First-principles data

* AgNiO2 [C2/m], (100) surface, d_slab = 10.4 Å: r2SCAN+rVV10 surface IP 5.39 eV
* CaMg2N2 [P-3m1], (10-12) surface, outermost layer a half-occupied layer of Ca, subsurface Mg, from the bulk band edges: DFT-r2SCAN surface IP 2.71 eV
* GaAlN2 [Pca21], (100) surface, d_slab = 5.4 Å: DFT-PBEsol surface IP 5.72 eV
* monoclinic Ba2BiSbO6, (010) surface, d_slab = 6.0 Å: HISS surface IP 6.66 eV
* Hf2Ru3Sb2 [R3m], (01-15) surface, outermost layer Hf, subsurface Ru and Sb, from the bulk band edges: DFT-r2SCAN surface IP 3.47 eV
* GeSe [R-3m], 2D sheet, N = 3 layers: r2SCAN+rVV10 (remark: doubtful) surface IP 4.06 eV; vs experimental value: GeSe (orthorhombic (GeS-type, Pnma)): surface ionisation energy = 5.47 eV (photoemission)
* Sc2S3 [P-3m1], sheet, 2 layers: DFT (LDA) surface IP 7.08 eV
* Mg2Al6B2C5 [R-3c], (11-20) surface: DFT-r2SCAN surface IP 3.83 eV
* Bi2(SO4)3 [C2/c], (100) surface, outermost layer O, subsurface O, from the bulk band edges: DFT-HSE06 surface IP 9.04 eV
* calcite-type VBO3 [R-3c], (10-14) surface: r2SCAN+U surface IP 5.82 eV
* YMoN3 [C2/c], (001) surface, ending in N over 2 N, from the bulk band edges: DFT-HSE06 surface IP 6.54 eV
* Ga2SnTe [I-42d], (110) surface, 13.1 Å film: HISS+SOC surface IP 4.85 eV